DFT results

Crystal & Space group & System & Method & Volume [Å³/atom] & lab value \\
\hline
HgS & Cmc2$_{1}$ & - & Stillinger-Weber (force field) & 25.1 & HgS (F-43m): volume 25.05 Å³/atom (diffraction) \\
LaBiO$_{2}$Se & Cmcm & - & r2SCAN+rVV10 & 19.2 & - \\
BaAu$_{2}$Te$_{2}$ & Pnma & - & r2SCAN+rVV10 & 28.8 & - \\
Cs2AgYF6 & Fm-3m & - & HSE06 & 20.2 & - \\
NiAs-type SnCu & - & +1.2% equibiaxial strain in (0001) & PBE+D3(BJ)+SOC & 18.8 & unstrained SnCu (P63/mmc): volume 19.33 Å³/atom (diffraction) \\
Mn2SbO6 & P42/mnm & - & r2SCAN+U & 10.5 & - \\
K4Cu4AlF15 & P4/m & - & r2SCAN & 13.3 & - \\
HfSiS$_{4}$ & I4$_{1}$/amd & - & MACE-MPA-0 (machine-learned potential) & 21.2 & - \\